## potassium scandium selenide KScSe2 (space group No. 166), As-on-Se substitution (As_Se)
the study of a defect in HSE06 (with r2SCAN's lattice and size correction) results
HSE06 donor charge transition level below the conduction band minimum: 1.65 eV
HSE06 defect acceptor level above the VBM: 0.70 eV

## Y3Mg2Zn2 intermetallic (space group No. 12)
DFT (r2SCAN) results
interband contribution to ε2 at 0.5 eV: 61
interband contribution to ε2 at 0.75 eV: 31
interband contribution to ε2 at 1 eV: 23
interband contribution to ε2 at 1.25 eV: 20
interband contribution to ε2 at 1.5 eV: 20
interband contribution to ε2 at 2 eV: 15

## cubic InAs (100) on cubic GaSb (100), fit 2
hybrid DFT (HSE06) results
remark: this method missed its lab check
electron barrier from GaSb into InAs: -0.96 eV
expt.: the interface of InAs with GaSb: conduction band offset = 0.88 eV (GaSb's edge is the higher, 300 K)

## gallium aluminum arsenide GaAl2As3 (space group No. 157)
DFT (r2SCAN) results
softest optical mode frequency at q = 0 (negative if unstable): 70.81 cm⁻¹
average lattice thermal conductivity at 300 K: 40.02 W/m-K
κ_lat ⊥ c at 300 K: 40.60 W/m-K
lattice thermal conductivity κL along c at 300 K: 38.86 W/m-K
isotopically pure lattice thermal conductivity κ_pure at 300 K, averaged over x, y and z: 40.55 W/m-K

## silver bismuth fluoride AgBi4F13 (space group No. 82)
DFT (r2SCAN) results
theoretical Eg: 4.3 eV

## tetragonal AgAlSe2 (110) on tetragonal AgGaSe2 (110), fit 2
hybrid DFT (HSE06) results
remark: not checked against measurements
hole barrier from AgAlSe2 into AgGaSe2: -0.27 eV
electron barrier from AgGaSe2 into AgAlSe2: 0.64 eV

## Ga3IrNiRhTi3 (space group No. 174)
DFT (r2SCAN) results
incompressibility: 181 GPa

## magnesium yttrium carbide MgY3C (space group No. 221), +2% [110] uniaxial strain
DFT (PBEsol) results
softest optical mode frequency at q = 0 (negative if unstable): 93.40 cm⁻¹

## scandium niobate (space group No. 14)
hybrid DFT (HSE06) results
theoretical Eg: 3.5 eV
expt.: ScNbO4 (monoclinic wolframite-type, P2/c): band gap = 4.8 eV (powder, UV-vis diffuse reflectance)

## ScMn2Pt9 (space group P4/mmm)
DFT (r2SCAN) results
free-carrier plasma frequency: 4.79 eV
root-mean-square Fermi velocity: 4.18 ×10⁵ m/s
ρλ: 10.1 ×10⁻¹⁶ Ω m²
smallest intraband plasma frequency: 4.46 eV
ωp,max: 4.94 eV
ρλ product along the best axis: 9.54 ×10⁻¹⁶ Ω m²

## Y3Zn9Al2 intermetallic (space group No. 71), (100) face, Y3Zn9Al2-terminated, with Y3Zn9Al2 beneath
DFT (r2SCAN) results
direction-averaged surface stress (tensile positive): 1.7 N/m

## aluminum diboride (space group No. 63)
DFT (r2SCAN) results
current spin polarization P (majority minus minority): 0.00 %
smallest principal plasma frequency: 5.29 eV
free-carrier plasma frequency along the direction where it is highest: 8.14 eV
ρ0λ: 14.1 10⁻¹⁶ Ω m²
ρλ along the best axis: 9.1 10⁻¹⁶ Ω m²
ρλ along the worst axis: 21.1 10⁻¹⁶ Ω m²

## rubidium lithium hafnium telluride Rb2Li2HfTe4 (space group No. 21), (010) face
r2SCAN+rVV10 results
surface ionization potential: 3.2 eV

## calcium manganese iodide Ca3MnI8 (space group No. 166)
r2SCAN + SOC results
magnetic anisotropy constant K: 0.0059 MJ/m³
E_MCA: 0.017 meV per magnetic atom

## higher manganese silicide Mn4Si7, -1.6% [001] uniaxial strain
DFT (r2SCAN) results
remark: doubtful
average high-frequency dielectric constant: 24.55
directionally averaged long-wavelength refractive index: 4.955

## Y2Zr24O51 (space group Pmm2)
DFT (r2SCAN) results
me* (DOS): 0.82 m_e
effective density of states in the conduction band at 300 K: 1.9e+19 cm⁻³
splitting between the lowest and second-lowest conduction bands: 1.05 eV
hole effective mass: 1.9 m_e
density-of-states mass md* for holes: 0.92 m_e
valence-band effective DOS at 300 K: 2.2e+19 cm⁻³

## iron cobalt boride Fe5CoB2 (space group No. 31)
DFT (r2SCAN) results
mass per unit volume: 7.61 g/cm3
E_compound − E_competing phases: 103 meV per atom
energy of cohesion: 5.19 eV per atom
DOS(EF): 0.50 per eV per atom

## Sc5Ir4Ga intermetallic (space group No. 123)
DFT (r2SCAN) results
dip position in the reflection spectrum: 400 nm
dip reflectance: 35 %

## GeMo2Si3 (space group No. 99), compare: mixture
BEEF-vdW results
energy of formation ΔEf at the BEEF-vdW level: -0.359 eV per atom
BEEF-vdW ensemble spread in E_form: 0.249 eV per atom
ensemble spread of the energy of decomposition into competing phases: 34 meV per atom
proportion of ensemble members predicting it to be more stable than the competing-phase mixture: 25 %

## lithium lead nickel oxide Li2PbNiO4 (space group No. 74)
r2SCAN+U results
net spin moment: 0.0 Bohr magnetons per atom

## RuIn3 (space group P42/mnm), -2.4% biaxial strain in the (110) plane
DFT (r2SCAN) results
softest optical mode frequency at q = 0 (negative if unstable): 51.34 cm⁻¹
average lattice thermal conductivity at 300 K: 4.181 W/m-K
κ_lat ⊥ c at 300 K: 4.431 W/m-K
lattice thermal conductivity κL along c at 300 K: 3.680 W/m-K
isotopically pure lattice thermal conductivity κ_pure at 300 K, averaged over x, y and z: 4.197 W/m-K
expt.: unstrained RuIn3 (P42/mnm): thermal conductivity = 2 W/(m K) (polycrystal, 290 K, steady state); unstrained RuIn3 (P42/mnm): thermal conductivity = 5.5 W/(m K) (300 K, less the electrons' part, lattice part)

## Si2Te2Ti5 (space group No. 64)
DFT (r2SCAN) results
cell volume per atom: 18 Å³/atom

## rubidium neptunium sulfide Rb2NpS4 (space group No. 139)
r2SCAN+rVV10 results
energy above the convex hull: 117 meV per atom
energy of cohesion: 4.08 eV per atom
mass per unit volume: 4.15 g/cm3
SOC-corrected formation energy: -1.403 eV per atom

## zirconium titanium oxide Zr5Ti7O24 (space group No. 7), Eu-on-Zr substitution (Eu_Zr), at (0.78, 0.25, 0.72), Wyckoff 2a
r2SCAN with HSE06 band edges results
remark: further charges may be stable
zero-phonon transition energy for hole capture by the q = -2 defect: 3.62 eV
lattice relaxation energy for hole capture by the -2 charge state: 0.41 eV
mean phonon energy ħω for hole capture at q = -2: 80 meV
lower-bound estimate of the Huang–Rhys parameter S for hole trapping in charge state -2: 5.1
classical barrier for nonradiative hole capture in charge state -2: 6.26 eV
emission peak energy for radiative hole capture in charge state -2: 3.21 eV